{"compound": "TiAu3", "space_group": "I4/mmm", "method": "DFT-PBEsol", "density of states within about 0.2 eV of the Fermi energy [states/eV per atom]": 0.774, "⟨vF⟩ [10⁵ m/s]": 3.418, "Drude plasma energy ħω_p averaged over directions [eV]": 4.153, "ab-plane unscreened plasma frequency [eV]": 4.399, "bare c-axis plasma frequency ωp,c [eV]": 3.611, "(ρλ)_avg over directions [10⁻¹⁶ Ω m²]": 11.04}
{"compound": "Ni3P", "space_group": "I-4", "method": "DFT-r2SCAN", "formation energy [eV atom⁻¹]": -0.43, "experiment": "formation enthalpy = -50.2 kcal/mol (298 K)"}
{"compound": "AgK4TeS2(110) slab", "space_group": "C2", "method": "DFT-r2SCAN", "specific surface energy [J m⁻²]": 0.27}
{"compound": "Al2PSb", "space_group": "R3m", "method": "r2SCAN+rVV10", "mean atomic volume [Å3/atom]": 24.6}
{"compound": "Sr4N2HBr", "space_group": "R-3m", "method": "DFT-r2SCAN", "mean atomic volume [Å3/atom]": 22.1}
{"compound": "ZnCdBa2O2Se2", "space_group": "P3m1", "method": "DFT-r2SCAN", "2p orbital population per O atom (occupied states)": 5.4, "oxygen 2p band centre (filled states only, valence band top at zero) [eV]": -1.29, "4p orbital population per Se atom (occupied states)": 5.3, "selenium 4p band centre (filled states only, valence band top at zero) [eV]": -1.63}
{"compound": "TaN", "space_group": "P63/mmc", "method": "DFT-PBEsol", "mean atomic volume [Å3/atom]": 10.5, "experiment": "volume = 9.89 Å³/atom (diffraction)"}
{"compound": "Ga3CuPd4Ca2", "space_group": "P-4m2", "method": "DFT-r2SCAN", "spectral width of the hyperbolic regime [eV]": 0.00, "mean imaginary dielectric constant ε₂ due to interband transitions at wavelengths of 800 to 2500 nm": 41}
{"compound": "KNCO", "space_group": "R3m", "method": "DFT-r2SCAN", "lowest ω_opt(Γ) (< 0 if imaginary) [1/cm]": 120.0, "average electronic part of the relative permittivity": 2.006, "direction-averaged n(0)": 1.416, "birefringence n∥ − n⊥ relative to the optic axis": 0.212}
{"compound": "Pnma ZrGe(010) on P63/mmc C(0001)", "method": "r2SCAN+rVV10", "ideal work of separation [J m⁻²]": 0.48, "minimum atom–atom distance between film and substrate [angstrom]": 2.93, "Φ(ZrGe) − Φ(C) [eV]": -0.73}
{"compound": "GeO2(110) (P4_2/mnm)/AlGaAs2(100) (P-4m2) [zincblende (110)]", "method": "r2SCAN+rVV10 with HSE06 band edges", "valence band offset Ev(GeO2) − Ev(AlGaAs2) [eV]": -2.41, "conduction band offset Ec(GeO2) − Ec(AlGaAs2) [eV]": -0.409}
{"compound": "CaCo2O4", "space_group": "P21/m", "system": "temperature: 300", "method": "Boltzmann equation in PET-MAD, on a structure that the potential relaxed and DFT didn't", "wave-like tunneling fraction of κL at 300 K from the Boltzmann transport equation with a machine learning potential [%]": 1.19, "relative weight of the four-phonon channel in the scattering of phonons that carry heat, from MLIP-based Boltzmann transport at 300 K [%]": 3.7, "κ-weighted median phonon MFP (MLIP, BTE, 300 K) [nm]": 43.3, "κL along a at 300 K (MLIP, BTE) [W m-1 K-1]": 34.75, "b-axis lattice thermal conductivity at 300 K (machine-learned interatomic potential, phonon BTE) [W m-1 K-1]": 32.18, "c-axis lattice thermal conductivity at 300 K from the Boltzmann transport equation with a machine-learned potential [W m-1 K-1]": 14.43}
{"compound": "Ga2InP3", "space_group": "Imm2", "method": "DFT-PBEsol", "lowest ω_opt(Γ) (< 0 if imaginary) [1/cm]": 75.97, "isotropic average of the lattice thermal conductivity tensor at 300 K [W m-1 K-1]": 44.68, "isotropic average of the lattice thermal conductivity tensor at 300 K in the absence of isotopic disorder [W m-1 K-1]": 46.33}
{"compound": "Co2SrBaO6", "space_group": "P-6m2", "method": "r2SCAN+U", "magnetic ordering temperature in the mean-field approximation [K]": 161, "paramagnetic Curie temperature θp [K]": 161, "spin-wave bandwidth [meV]": 151}
{"compound": "MgSr2S3", "space_group": "Pnma", "method": "DFT-r2SCAN", "mean atomic volume [Å3/atom]": 24.6}
{"compound": "MnCdHg2O6", "space_group": "P-1", "method": "r2SCAN+U", "formation energy [eV atom⁻¹]": -0.93}
{"compound": "W2GaLiO8", "space_group": "P2/c", "system": "n-type carriers", "method": "r2SCAN + spin-orbit coupling", "remark": "The electrons are so heavy that they may hop rather than move in bands, which the calculation assumes", "maximum PF/τ at 300 K [×10¹⁰ W/(m K² s)]": 8.2, "maximum PF/τ at 600 K [×10¹⁰ W/(m K² s)]": 9.9, "maximum PF/τ at 900 K [×10¹⁰ W/(m K² s)]": 9.8}
{"compound": "Zn2MgSe3(33-1) slab", "space_group": "Cc", "system": "Zn2MgSe3-terminated, with Zn2MgSe3 beneath", "method": "DFT-r2SCAN", "average surface energy [J m⁻²]": 0.45, "isotropic part of the mean tensile surface stress [N/m]": 0.3}
{"compound": "Fe2Al9", "space_group": "P21/c", "method": "DFT-r2SCAN", "remark": "the magnetic order is undecided", "highest magnetic moment on any atom [μB]": 0.44, "volume magnetization μ0M [T]": 0.06, "spin polarization ratio at the Fermi energy (absolute value) [%]": 18, "energy by which FM order is favored over the best competing order [meV per magnetic atom]": 4}
{"compound": "SmNaTe2", "space_group": "R-3m", "method": "r2SCAN+rVV10 shifted to the HSE06 gap", "remark": "4f levels left out", "theoretical absorption onset energy minus bandgap [eV]": 1.10, "photon energy at which the direct absorption coefficient reaches 10 μm⁻¹ [eV]": 2.87, "absorption coefficient at 589 nm from direct transitions [per μm]": 0.00, "η_max of an ideal 0.5 μm thick solar cell (direct transitions only) [%]": 3.7}
{"compound": "InAu4Ba", "space_group": "C2/m", "method": "DFT-r2SCAN", "5p orbital population per In atom (occupied states)": 2.4, "occupied In 5p band centre relative to EF [eV]": -3.40}
{"compound": "monolayer WSSe (S side down) on Ti(0001)", "method": "r2SCAN+rVV10 with HSE06 band edges", "remark": "the sheet didn't stay whole; this method failed a lab check: a barrier's change between two contacts, against spectra", "φBn [eV]": 0.744, "φBp [eV]": 1.186}
{"compound": "U2NaK3Se6", "space_group": "C2/m", "method": "r2SCAN+rVV10", "DOS(EF) [per eV per atom]": 0.18}
{"compound": "HfMg2B6", "space_group": "P6/mmm", "method": "DFT-r2SCAN", "300 K resistivity of 8-nm-wide square nanowires calculated with the r²SCAN functional [micro-ohm cm]": 14.9}